Calculations on Ba3Ir2O9Y (space group P-3m1) with r²SCAN yield a bulk modulus of 162 GPa. With MACE-MPA-0 (machine-learned potential), we obtain for CaMg2Se3 (space group Immm) a bulk modulus of 56 GPa. Calculations on AgAuTe4 (space group P2/c) with revPBE yield a bulk modulus of 20 GPa. As measured, it has a bulk modulus of 41.1 GPa (low-pressure monoclinic P2/c, single crystal, 300 K, high-pressure XRD). With PET-MAD-S 1.6 (machine-learned potential), we obtain for Ca2Pt3Si (space group R-3m) a bulk modulus of 121 GPa. With MACE-MPA-0 (machine-learned potential), we obtain for NbPt4 (space group I4/m) a bulk modulus of 253 GPa. Calculations on AlGa2InPSb3 (space group P1) (P1 order with 83% unlike pairs) with PET-MAD-S 1.6 (machine-learned potential) yield a bulk modulus of 51 GPa. Calculations on Ba2MgAg4Ga3 (space group P-4m2) with r²SCAN yield a bulk modulus of 50 GPa. With PET-OMat-S (machine-learned potential), we obtain for MgRuZn (space group Amm2) a bulk modulus of 126 GPa. With r2SCAN+rVV10, we obtain for C13H8BrNOS (space group P2_1) a bulk modulus of 11 GPa. Calculations on BaGa2Ge2O8 (space group P2_1/c) with r²SCAN yield a bulk modulus of 65 GPa. With r²SCAN, we obtain for CaCr6Ge6 (space group Amm2) a bulk modulus of 85 GPa. With PET-OMat-S (machine-learned potential), we obtain for Nb4Au3 (space group P6/mmm) a bulk modulus of 173 GPa. With r2SCAN+rVV10, we obtain for HISeZr (space group R3m) a bulk modulus of 42 GPa. Calculations on Mg2CdS3 (space group Fdd2) with r2SCAN+rVV10 yield a bulk modulus of 61 GPa. Calculations on BaMo2O6Sr (space group P4/mmm) with r²SCAN yield a bulk modulus of 186 GPa. Calculations on CaZn10Al2 (space group Fmmm) with r²SCAN yield a bulk modulus of 81 GPa. Calculations on 1T-VSe2 (space group P-3m1) with vdW-DF2 yield a bulk modulus of 31 GPa. When it is measured, the bulk modulus is 46.5 GPa (1T trigonal, 300 K, high-pressure powder x-ray diffraction). Calculations on Mn2Ta3 (space group P4/mmm) with r²SCAN yield a bulk modulus of 241 GPa. Calculations on AsCd2P3Si2 (space group C2) with r2SCAN+rVV10 yield a bulk modulus of 82 GPa. With GGA-PBEsol, we obtain for HfN2O4Sc2Zr (space group C2) a bulk modulus of 193 GPa. With r²SCAN, we obtain for BiCuS4Zr (space group Imma) a bulk modulus of 71 GPa. With r²SCAN, we obtain for C5CrTi4 (space group I4/m) a bulk modulus of 257 GPa. With r2SCAN+rVV10, we obtain for SbTeU (space group P4/nmm) a bulk modulus of 66 GPa. Calculations on CaCs2Se2 (space group Ibam) with GGA-PBEsol yield a bulk modulus of 18 GPa.